DFT results

With r2SCAN, we obtain for Ca2Cu5Zn5 (Pmmm) an energy above hull of 0.0 meV/atom, a cohesive energy of 2.80 eV/atom, a states at Fermi level of 0.40 per eV per atom, an unenhanced Sommerfeld coefficient of 11.4 mJ/(mol K²) and a density of 6.33 g/cm³.
Calculations on Cu2PtAl (I-4m2) with r2SCAN yield an energy above hull of 46 meV/atom, a cohesive energy of 4.77 eV/atom, a states at Fermi level of 0.32 per eV per atom, an unenhanced Sommerfeld coefficient of 2.96 mJ/(mol K²), a density of 11.16 g/cm³ and a formation energy with spin-orbit coupling of -0.497 eV/atom.
With r²SCAN+U, we obtain for Fe3NiBa4O12 (R-3m) an energy above hull of 9 meV/atom, a states at Fermi level of 0.13 per eV per atom, an unenhanced Sommerfeld coefficient of 6.2 mJ/(mol K²) and a density of 6.23 g/cm³.
With r2SCAN, we obtain for InAuPd3 (Cmcm) an energy above hull of 88 meV/atom, a cohesive energy of 3.96 eV/atom, a states at Fermi level of 0.41 per eV per atom, an unenhanced Sommerfeld coefficient of 4.80 mJ/(mol K²), a density of 12.51 g/cm³ and a formation energy with spin-orbit coupling of -0.334 eV/atom.
With r2SCAN, we obtain for In3MgCa2 (Fmmm) an energy above hull of 37 meV/atom, a cohesive energy of 2.65 eV/atom, a states at Fermi level of 0.40 per eV per atom, an unenhanced Sommerfeld coefficient of 5.70 mJ/(mol K²) and a density of 4.63 g/cm³.
With r2SCAN, we obtain for Cu6Ca2P5 (I4/mmm) an energy above hull of 1 meV/atom, a cohesive energy of 3.97 eV/atom, a states at Fermi level of 0.17 per eV per atom, an unenhanced Sommerfeld coefficient of 5.2 mJ/(mol K²) and a density of 5.26 g/cm³. Experimentally, it has a Sommerfeld coefficient of 5.64 mJ/(mol K²) (from 1.8 to 10 K, from the heat capacity, on a polycrystal).
Calculations on Ti5Ir4Zn (P4/mmm) with r2SCAN yield an energy above hull of 80 meV/atom, a cohesive energy of 6.09 eV/atom, a states at Fermi level of 0.98 per eV per atom, an unenhanced Sommerfeld coefficient of 23.0 mJ/(mol K²), a density of 11.9 g/cm³ and a formation energy with spin-orbit coupling of -0.747 eV/atom.
With r2SCAN, we obtain for Au2RhY (I-4m2) an energy above hull of 45 meV/atom, a cohesive energy of 4.76 eV/atom, a states at Fermi level of 0.36 per eV per atom, an unenhanced Sommerfeld coefficient of 3.40 mJ/(mol K²), a density of 13.26 g/cm³ and a formation energy with spin-orbit coupling of -0.671 eV/atom.
Calculations on AlPt2ScSr (I-4m2) with r2SCAN yield an energy above hull of 33 meV/atom, a cohesive energy of 5.24 eV/atom, a states at Fermi level of 0.58 per eV per atom, an unenhanced Sommerfeld coefficient of 6.80 mJ/(mol K²), a density of 8.54 g/cm³ and a formation energy with spin-orbit coupling of -1.072 eV/atom.
With r2SCAN, we obtain for Ga4CuPdSc2 (Amm2) an energy above hull of 4 meV/atom, a cohesive energy of 4.09 eV/atom, a states at Fermi level of 0.29 per eV per atom, an unenhanced Sommerfeld coefficient of 5.36 mJ/(mol K²) and a density of 6.86 g/cm³.
With r2SCAN, we obtain for Cu3Na4RbF12 (Im-3) an energy above hull of 45 meV/atom, a cohesive energy of 3.76 eV/atom, a states at Fermi level of 0.76 per eV per atom, an unenhanced Sommerfeld coefficient of 36.0 mJ/(mol K²) and a density of 3.77 g/cm³.
Calculations on Sn2Al3PtCa3 (P-62m) with r2SCAN yield an energy above hull of 82 meV/atom, a cohesive energy of 3.98 eV/atom, a states at Fermi level of 0.30 per eV per atom, an unenhanced Sommerfeld coefficient of 6.39 mJ/(mol K²), a density of 5.20 g/cm³ and a formation energy with spin-orbit coupling of -0.730 eV/atom.
Calculations on Bi2FeHo6 (P-62m) with r²SCAN+rVV10 yield an energy above hull of 0.0 meV/atom, a states at Fermi level of 0.69 per eV per atom, an unenhanced Sommerfeld coefficient of 14.67 mJ/(mol K²), a density of 9.99 g/cm³, a net moment without 4f moments of 0.47 μB per formula unit and a formation energy with spin-orbit coupling of -0.504 eV/atom.
Calculations on Ba12PdAu6 (R-3) with r2SCAN yield an energy above hull of 21 meV/atom, a cohesive energy of 3.16 eV/atom, a states at Fermi level of 0.79 per eV per atom, an unenhanced Sommerfeld coefficient of 35.5 mJ/(mol K²), a density of 5.89 g/cm³ and a formation energy with spin-orbit coupling of -0.572 eV/atom.
With r²SCAN+rVV10, we obtain for PaZrSe4 (C2/m) an energy above hull of 75 meV/atom, a cohesive energy of 5.47 eV/atom, a states at Fermi level of 0.49 per eV per atom, an unenhanced Sommerfeld coefficient of 6.96 mJ/(mol K²), a density of 6.24 g/cm³ and a formation energy with spin-orbit coupling of -1.535 eV/atom.
With r2SCAN, we obtain for hcp iron (Fe) (P63/mmc) an energy above hull of 168 meV/atom, a cohesive energy of 4.50 eV/atom, a states at Fermi level of 1.04 per eV per atom, an unenhanced Sommerfeld coefficient of 2.44 mJ/(mol K²) and a density of 7.62 g/cm³. As measured, it has a density of 8.28 g/cm³ (ϵ (hcp), 300 K, high-pressure phase, extrapolated to zero pressure). As measured, Fe (Im-3m) has a cohesive energy of 4.21 eV per atom (heat of atomization). As measured, Fe (α, Im-3m) has a Sommerfeld coefficient of 4.98 mJ/(mol K²) (low-temperature specific heat).
With r2SCAN, we obtain for InIr2Mg (Fm-3m) an energy above hull of 15 meV/atom, a cohesive energy of 4.92 eV/atom, a states at Fermi level of 0.26 per eV per atom, an unenhanced Sommerfeld coefficient of 2.48 mJ/(mol K²), a density of 13.81 g/cm³ and a formation energy with spin-orbit coupling of -0.298 eV/atom.
With r2SCAN, we obtain for AlInZn (P21/m) an energy above hull of 73 meV/atom, a cohesive energy of 2.42 eV/atom, a states at Fermi level of 0.31 per eV per atom, an unenhanced Sommerfeld coefficient of 2.19 mJ/(mol K²) and a density of 5.74 g/cm³.
Calculations on Yb2EuSbBr3 (P4/mmm) with r²SCAN+rVV10 yield an energy above hull of 57 meV/atom, a cohesive energy of 3.86 eV/atom, a states at Fermi level of 0.09 per eV per atom, an unenhanced Sommerfeld coefficient of 1.54 mJ/(mol K²), a density of 6.34 g/cm³ and a formation energy with spin-orbit coupling of -1.818 eV/atom.
Calculations on InNi4U (F-43m) with r2SCAN yield an energy above hull of 1 meV/atom, a cohesive energy of 4.65 eV/atom, a states at Fermi level of 0.96 per eV per atom, an unenhanced Sommerfeld coefficient of 13.62 mJ/(mol K²), a density of 11.36 g/cm³ and a formation energy with spin-orbit coupling of -0.265 eV/atom.
With r2SCAN, we obtain for Rh5Sc2B2As (P4/mbm) an energy above hull of 0.0 meV/atom, a cohesive energy of 5.93 eV/atom, a states at Fermi level of 0.24 per eV per atom, an unenhanced Sommerfeld coefficient of 5.8 mJ/(mol K²) and a density of 8.78 g/cm³.
Calculations on B33 PtZr with r2SCAN yield an energy above hull of 0.0 meV/atom, a cohesive energy of 6.89 eV/atom, a states at Fermi level of 0.38 per eV per atom, an unenhanced Sommerfeld coefficient of 1.80 mJ/(mol K²), a density of 12.42 g/cm³ and a formation energy with spin-orbit coupling of -1.199 eV/atom. When it is measured, the formation enthalpy is -190 kJ/mol.
With r2SCAN, we obtain for SnInTi4C2 (P-6m2) an energy above hull of 0.0 meV/atom, a cohesive energy of 5.75 eV/atom, a states at Fermi level of 0.38 per eV per atom, an unenhanced Sommerfeld coefficient of 7.20 mJ/(mol K²), a density of 6.24 g/cm³ and a formation energy with spin-orbit coupling of -0.800 eV/atom.
Calculations on NiYSrTe3 (C2/m) with r²SCAN+rVV10 yield an energy above hull of 92 meV/atom, a cohesive energy of 4.45 eV/atom, a states at Fermi level of 0.26 per eV per atom, an unenhanced Sommerfeld coefficient of 3.72 mJ/(mol K²), a density of 5.90 g/cm³ and a formation energy with spin-orbit coupling of -1.319 eV/atom.
Calculations on Co2LaB2 (I4/mmm) with r2SCAN yield an energy above hull of 0.0 meV/atom, a cohesive energy of 5.59 eV/atom, a states at Fermi level of 0.40 per eV per atom, an unenhanced Sommerfeld coefficient of 4.75 mJ/(mol K²) and a density of 7.01 g/cm³.
Calculations on Y2Co2Ge3 (Cmcm) with r2SCAN yield an energy above hull of 53 meV/atom, a cohesive energy of 4.81 eV/atom, a states at Fermi level of 0.29 per eV per atom, an unenhanced Sommerfeld coefficient of 4.69 mJ/(mol K²) and a density of 6.85 g/cm³.
With r²SCAN+rVV10, we obtain for Sn4SbSe7 (Cm) an energy above hull of 39 meV/atom, a cohesive energy of 3.35 eV/atom, a states at Fermi level of 0.29 per eV per atom, an unenhanced Sommerfeld coefficient of 8.3 mJ/(mol K²), a density of 5.90 g/cm³ and a formation energy with spin-orbit coupling of -0.379 eV/atom.
Calculations on Sn3Ir2RhLa3 (P-62m) with r2SCAN yield an energy above hull of 1 meV/atom, a cohesive energy of 5.49 eV/atom, a states at Fermi level of 0.76 per eV per atom, an unenhanced Sommerfeld coefficient of 16.20 mJ/(mol K²), a density of 10.09 g/cm³ and a formation energy with spin-orbit coupling of -0.889 eV/atom.
Calculations on Co3RuSb12 (R-3) with r2SCAN yield an energy above hull of 21 meV/atom, a cohesive energy of 3.33 eV/atom, a states at Fermi level of 0.51 per eV per atom, an unenhanced Sommerfeld coefficient of 19.4 mJ/(mol K²), a density of 7.60 g/cm³ and a formation energy with spin-orbit coupling of -0.137 eV/atom.
Calculations on Al2Ir2Fe2TaTi (P-4m2) with r2SCAN yield an energy above hull of 5 meV/atom, a cohesive energy of 6.12 eV/atom, a states at Fermi level of 0.25 per eV per atom, an unenhanced Sommerfeld coefficient of 4.80 mJ/(mol K²), a density of 11.74 g/cm³ and a formation energy with spin-orbit coupling of -0.690 eV/atom.
Calculations on Zn3PtSr3 (C2/m) with r2SCAN yield an energy above hull of 21 meV/atom, a cohesive energy of 2.66 eV/atom, a states at Fermi level of 0.62 per eV per atom, an unenhanced Sommerfeld coefficient of 10.15 mJ/(mol K²), a density of 5.69 g/cm³ and a formation energy with spin-orbit coupling of -0.437 eV/atom.
With r2SCAN, we obtain for Mn2TlS4 (P2/m) an energy above hull of 4 meV/atom, a cohesive energy of 3.66 eV/atom, a states at Fermi level of 0.40 per eV per atom, an unenhanced Sommerfeld coefficient of 6.65 mJ/(mol K²), a density of 4.63 g/cm³ and a formation energy with spin-orbit coupling of -0.732 eV/atom.